| Crystal | Symmetry | System | Theory | Volume [Å³/atom] | measured |
|---|---|---|---|---|---|
| tetragonal Sc5PSe4 | No. 87 | - | r2SCAN | 20.2 | - |
| hexagonal BaHg2 | No. 191 | - | r2SCAN | 32.2 | - |
| CaMgS2 | Fd-3m | - | r²SCAN+rVV10 | 20.1 | - |
| tetragonal La4Ge2As | No. 122 | - | r2SCAN | 29.1 | - |
| orthorhombic RbH2SI | No. 51 | - | PBEsol | 31.2 | - |
| Ba6Mg23In | Fm-3m | - | r2SCAN | 30.3 | - |
| rhombohedral ZrNF | No. 166 | - | r2SCAN | 11.8 | - |
| monoclinic Ba3Zn2Sb4 | No. 12 | - | HISS | 33.5 | - |
| AlIr5V6O24 | C2/m | - | r²SCAN+U | 12.1 | - |
| orthorhombic Co3Cu3Al2 | No. 38 | - | MACE-MPA-0 (machine-learned potential) | 11.8 | - |
| monoclinic Na4Cd3(CO3)4(OH)2 | No. 14 | - | r²SCAN+rVV10 | 11.0 | - |
| orthorhombic La2Cu2Ga | No. 71 | - | r2SCAN | 22.0 | - |
| YCu4Ag | F-43m | - | GAM | 16.2 | - |
| A15 Zr3Au | No. 223 | -1.5% biaxial strain in the (111) plane | EAM (force field) | 23.0 | unstrained Zr3Au (Pm-3n): volume 20.64 Å³/atom (diffraction) |
| johachidolite CaAlB3O7 | - | - | r2SCAN | 8.5 | volume 8.51 Å³/atom (diffraction) |
| monoclinic Ca3SnPb2Se6 | No. 12 | - | PET-MAD-S 1.6 (machine-learned potential) | 27.6 | - |